DFT results

## triclinic C12H10F3N3O (P-1, #2)
r²SCAN+rVV10 results
shear modulus: 5.2 GPa
Young's modulus: 13.6 GPa
Poisson ratio: 0.31
density: 1.58 g/cm³
hydrostatic bulk modulus: 11.8 GPa
universal anisotropy index: 1.1

## monoclinic Mg2VN3 (C2/c, #15)
r²SCAN results
volume: 11.1 Å³ per atom

## NdBi2O4I (P4/mmm), Nd on Bi's site, in the growth that favours it most
r²SCAN with HSE06 band edges results
remark: Its formation energy is below zero at every Fermi level, so either the crystal takes up this defect in bulk, or a competing phase that would limit it isn't listed
formation energy with Fermi level at valence band top (charge +2): 0.50 eV
formation energy with Fermi level at valence band top (charge 0): -0.14 eV

## TiIrRh (P2/c), 2 + 2 superlattice
GGA-PBEsol results
bulk modulus: 264 GPa

## cubic BaSnO3 (Pm-3m), K on Ba's site
r²SCAN with HSE06 band edges results
remark: further charges may be stable
transition level above valence band (0/-1): 0.52 eV
transition level below conduction band (0/-1): 2.00 eV

## CaMg3O4 (Cmmm)
r²SCAN results
electron Frohlich coupling: 1.86
electron polaron binding: 150 meV
electron polaron mass: 0.52 m_e
hole Frohlich coupling: 4.14
hole polaron binding: 347 meV
mean longitudinal polar phonon: 79 meV

## monoclinic Sr4CaYCu4Co2O14 (C2/m, #12)
HSE results
calculated gap of one spin: 1.22 eV

## Sc(0001)/1L-SnO contact
r²SCAN+rVV10 results
unrelaxed work of separation: 1.401 J/m²
spacing: 2.656 Å
work function of the contact: 3.730 eV
change of vacuum level on adding the sheet: 0.141 eV

## triclinic FePtCl6·6H2O (P-1, #2)
HSE results
calculated least direct gap: 1.58 eV
calculated band gap with spin-orbit coupling: 1.62 eV

## tetragonal ordered CdS0.5Se0.5 (I-42d, #122)
PET-OMat-S (machine-learned potential) results
lowest optical phonon at the zone centre (negative if imaginary): 45.90 cm⁻¹

## Mg2AsN3 (Cmc21), neutral N vacancy, site 4a at 0 0.37 0.87, N-rich
r²SCAN results
formation energy: 2.31 eV

## cubic Ti2Ni (Fd-3m, #227)
r²SCAN results
formation energy: -0.29 eV per atom
experiment: formation enthalpy -75.9 kJ/mol (solution calorimetry in liquid Al)

## LaZnSi2 (P21/m), +1.5% uniaxial strain along [100], other dimensions held
r²SCAN results
density of states within about 0.2 eV of the Fermi level: 0.330 states/eV per atom
energy relative to the unstrained cell: 1.401 meV/atom
uniaxial stress, positive in tension: 1.613 GPa

## monoclinic C4H14Br4N2Sn (P21/c, #14)
r²SCAN+rVV10 results
hole mass (at 2° from c): 4.9 m_e
hole mass (along b): 9.0 m_e

## orthorhombic CaRh3Ge6 (Cmcm, #63)
r²SCAN results
unscreened plasma energy of free electrons: 3.23 eV
least unscreened plasma energy over polarisations: 1.73 eV
lowest plasmon: 17.57 eV
sunlight absorbed by an opaque piece: 47 %
daylight through a 10 nm film: 26 %
width of hyperbolic range: 0.00 eV

## cubic PaN(100)/tetragonal SrWO4(001)
r²SCAN+rVV10 results
remark: this method failed a lab check: work of separation
work of separation: 1.34 J/m²

## amorphous Ga61In15Zn13Si11 oxide
r²SCAN+rVV10 results
remark: a learned potential made the glass
harmonic heat capacity (500 K): 0.571 J/(g K)
harmonic heat capacity (600 K): 0.593 J/(g K)

## Ba4As2O (Cmce)
r²SCAN+rVV10 shifted to the HSE06 gap results
refractive index at long wavelengths: 2.72
electronic permittivity: 7.40
refractive index at 589 nm: 3.28
birefringence at long wavelengths: 0.126
birefringence at 589 nm: 0.019
onset of direct absorption at 1 per μm: 1.44 eV

## monoclinic Cu2CdGeTe2Se2 (C2, #5)
r²SCAN+rVV10 results
distance to the next valence band: 0.03 eV

## Ca4N4Se (Pnma)
r²SCAN results
nearest neighbours (N–N): 1.30 Å
nearest neighbours (Ca–N): 2.20 Å
nearest neighbours (Ca–Se): 2.96 Å

## orthorhombic Ti6O2N (Pnnm, #58)
HSE results
calculated band gap: 0.00 eV

## orthorhombic YOF (Pnma, #62), magnesium atom occupying an yttrium lattice site
HSE results
remark: further charges may be stable
transition level above valence band (0/-1): 0.83 eV
transition level below conduction band (0/-1): 5.83 eV

## monoclinic Sc3Co2Si4 (C2/m, #12)
r²SCAN results
mean interband ε2 from 800 to 2500 nm: 31

## monoclinic Sr2BiCrO6 (C2/m, #12)
r²SCAN+U results
effective density of valence states at 300 K: 5.4e+19 per cm³
distance to the next valence band of its spin: 0.26 eV
distance to the valence top of the other spin: 1.00 eV

## trigonal Na8Tl7Ni8InF48 (P312, #149)
HSE results
remark: the magnetic order is undecided
largest atomic moment: 1.76 μB
magnetisation: 0.00 T

## Zn2GeSe4 (I-42m)
r²SCAN results
electron mass (in the ab plane): 0.28 m_e
electron mass (along c): 0.45 m_e

## Co3Ag2Cu (C2/m)
GGA-PBEsol results
lowest optical phonon at the zone centre (negative if imaginary): 96.31 cm⁻¹

## monoclinic LaSbS2Br2 (P21/c, #14), sulfur on the bromine site, 4e (0.42, 0.12, 0.37)
r²SCAN+rVV10 with HSE06 band edges results
transition level above valence band (+1/-1): 1.08 eV
transition level below conduction band (+1/-1): 1.91 eV

## inverse spinel Cd2SnO4 (Imma, #74)
rev-vdW-DF2 results
volume: 14.7 Å³ per atom
experiment: Cd2SnO4 (Pbam): volume 12.51 Å³/atom (diffraction)

## Ru2B3/diamond(001) metal-semiconductor junction
r²SCAN with HSE06 band edges results
remark: this method failed its lab check
electron barrier: 4.91 eV
hole barrier: 0.38 eV

## Na3Fe2RhAs3 (Pmmn), double counting: fixed, bands: r2scan, kelvin: 600, wavelength: 5000
r²SCAN+DMFT at 600 K with no U on the anions and a fixed double counting, paramagnetic, from the conductivity under 0.5 eV results
plasma energy of the conductivity under 0.5 eV by DMFT: 2.44 eV

## Ca2Ir2In, (100)-oriented film, around 10 Å in thickness, indices relative to the ordered structure's axes, outermost Ca exchanged for Y
HSE results
density of states within about 0.2 eV of the Fermi level: 0.351 states/eV per atom